Calculated properties

| crystal | symmetry | case | method | remark | result | expt. |
|---|---|---|---|---|---|---|
| Cu3PSe4 | P-43m | - | DFT-r2SCAN | - | P–Se nearest-neighbor distance 2.33 Å; Cu–Se nearest-neighbor distance 2.39 Å | - |
| Tl2Hg3Te4 | C2/c | - | optB88-vdW | - | calculated E_gap 0.54 eV | optical gap 0.9 eV (at an unstated temperature) |
| WO(P2O7) | C2/m | evaluated at temperature T = 300 K | r²SCAN+rVV10 | - | phonon frequency at 50% of cumulative κ_lat (grain size 100 nm) 80 cm-1; phonon frequency at 90% of cumulative κ_lat (grain size 100 nm) 406 cm-1 | - |
| C15 ScNi2 | - | - | r²SCAN+rVV10 | - | calculated E_gap 0.00 eV | - |
| In2Al2N3Sb | Pm | (100) biaxial strain, ε = -1.5% | PET-OMat-S (machine-learned potential) | - | E_strained − E_unstrained 4.812 meV/atom; mean in-plane stress (negative in compression) -3.078 GPa | - |
| KSe3 | C2 | - | r²SCAN with spin–orbit coupling | The undoped crystal's own electrons and holes change the coefficient by 10 μV/K or more up to 10¹⁸ per cm³ at 600 K and up to 10¹⁹ at 900 K, and the second set's often at heavier doping and lower temperature too. Those values, of which some even have their sign reversed, hang on the gap, and on giving electrons and holes the same relaxation time. r2SCAN usually makes a gap too narrow. HSE06 gives these bands a gap of 1.12 eV | σ/τ (no doping, third principal direction, T = 300 K) 4.5e-06 ×10¹⁸ per Ω m s; σ/τ (no doping, third principal direction, T = 600 K) 0.0069 ×10¹⁸ per Ω m s; σ/τ (no doping, third principal direction, T = 900 K) 0.10 ×10¹⁸ per Ω m s | - |
| spinel Li2MgMn3O8 | - | - | DFT-HSE06 | - | magnitude of the largest Mn magnetic moment within atomic spheres 2.64 μ_B | ordered moment 3 μB (cation-ordered cubic spinel, powder, for Mn, 1.8 K, SQUID magnetisation isotherm up to 7 T) |
| CaInF5 | C2/c | - | DFT-r2SCAN | - | maximum polar LO phonon wavenumber 627 cm-1 | - |
| Ba3SrAs2N | Immm | - | r²SCAN+rVV10 | - | PDOS(E_F) of barium 5d orbitals per eV per atom of Ba 0.12; PDOS(E_F) of strontium 4d orbitals per eV per atom of Sr 0.064; PDOS(E_F) of arsenic 4s orbitals per eV per atom of As 0.003; PDOS(E_F) of arsenic 4p orbitals per eV per atom of As 1.18; PDOS(E_F) of nitrogen 2p orbitals per eV per atom of N 0.70 | - |
| Ag2FeScO4 | P-3m1 | - | DFT-HSE06 | - | magnitude of the largest Fe magnetic moment within atomic spheres 4.07 μ_B | - |
| C7H4ONBr | P21 | - | r²SCAN+rVV10 shifted to the HSE06 gap | - | n(0) 1.91; electronic part of the relative permittivity (ε_el) 3.64; refractive index at a wavelength of 589 nm 1.99; birefringence in the long-wavelength limit 0.581; birefringence Δn at 589 nm 0.662; ν_d 13 | - |
| marcasite-type OsP2 | - | based on the r2SCAN crystal structure | HISS | - | calculated minimum direct energy gap 2.12 eV | - |